* Tl2TcBr4Cl2 (#12): r2SCAN+rVV10 ⟨q_Bader⟩(Tl) 0.76 e, ⟨q_Bader⟩(Tc) 1.52 e, ⟨q_Bader⟩(Br) -0.48 e, ⟨q_Bader⟩(Cl) -0.56 e
* RbBaTa2Nb3O9 (P4mm): r2SCAN crystallographic density D_x 7.91 g/cc, formation energy ΔE_cp relative to the most competing phases 0 meV per atom, cohesive energy E_c 6.71 eV atom⁻¹, density of states at the Fermi level 0.19 per eV per atom
* Sc2SbBr2 (#164): r2SCAN bulk modulus B 21 GPa
* Zr5Ru4In (#123): r2SCAN bulk modulus B 153 GPa
* Ti4V3Cr5 (#38): r2SCAN Ti 3d partial density of states at the Fermi level per eV per Ti atom 1.01, V 3d partial density of states at the Fermi level per eV per V atom 0.84, Cr 3d partial density of states at the Fermi level per eV per Cr atom 0.70
* ZrTiBi (P4/nmm): r2SCAN closest Ti–Ti contact distance 2.83 Å, shortest Ti–Bi distance 2.89 Å, shortest Zr–Bi distance 2.99 Å
* Eu2V2O7 (#12): r2SCAN plasma energy 0.32 eV, Fermi velocity v_F (rms) 0.61 ×10⁵ m/s, ρ·λ 374 ×10⁻¹⁶ Ω m², ω_p,min 0.28 eV, largest intraband plasma frequency 0.36 eV, electrical resistivity times electron mean free path (ρ·λ) for transport along the best axis 304 ×10⁻¹⁶ Ω m²
* SiS2 (#182): HSE06+D3(BJ) computed band gap E_g 2.5 eV
* MgInAlO4 (#91): HSE06 computed minimum direct band gap 4.46 eV, computed electronic band gap E_g with SOC included 4.46 eV
* CuTe(001) (Pmmn) on top of Ga2AsP(100) (P-4m2) [zincblende (110)]: r2SCAN+rVV10 (remark: this method failed a lab check: work of separation) interfacial work of separation 0.307 J/m2
* Na2Sc2USe6 (#12): r2SCAN+rVV10 EFG V_zz (Na) -0.175 ×10²¹ V/m², EFG asymmetry parameter η at the Na site 0.11, unsigned quadrupole coupling constant (QCC) of Na 0.439 MHz, position of the highest-frequency peak in the sodium NQR spectrum 0.220 MHz, EFG V_zz (Sc) 0.27 ×10²¹ V/m², EFG asymmetry parameter η at the Sc site 0.36
* Sc2SiO5 (#141), at 600 K: r2SCAN median heat-carrier speed in the most thermally conductive direction 3.4 km/s, median τ of heat-carrying phonons along the κ_max direction 1.4 ps
* Cd2TeSe (P3m1), electrons: HSE06 with spin–orbit coupling S (300 K, doping 1e+18 cm⁻³) -216 μV K⁻¹, S (300 K, doping 1e+19 cm⁻³) -74 μV K⁻¹
* 2H-MoSe2 (P63/mmc): Boltzmann equation in r2SCAN+rVV10 fraction of the phonon thermal conductivity carried by interband tunneling at 300 K (r2SCAN BTE) 0.08 %, r2SCAN+rVV10 anisotropy ratio (max/min) of the lattice thermal conductivity at 300 K 29.9, lowest directional κ_L at 300 K (r2SCAN, phonon BTE) 1.64 W/m-K, mean phonon Γ/ω (r2SCAN+vdW, 300 K) 0.3 %, r2SCAN BTE lattice thermal conductivity at 300 K, averaged over x, y and z 33.26 W/m-K [experiment: thermal conductivity 2.5 W/(m K) (along c, 295 K, time-domain thermoreflectance)]
* Ba3Y3MgSe8 (#166): r2SCAN+rVV10 spectral reflectance R(λ) at 450 nm 20 %, spectral reflectance R(λ) at 550 nm 16 %, spectral reflectance R(λ) at 633 nm 14 %, spectral reflectance R(λ) at 650 nm 14 %
* BaYAuSe2S (#63): r2SCAN+rVV10 shifted to the HSE06 gap refractive index in the long-wavelength limit 2.66, high-frequency dielectric constant 7.08, index of refraction n for 589 nm light 2.90, zero-frequency electronic birefringence Δn(0) 0.052, Δn(589 nm) 0.085, energy at which direct absorption first reaches 1 per micrometre 2.45 eV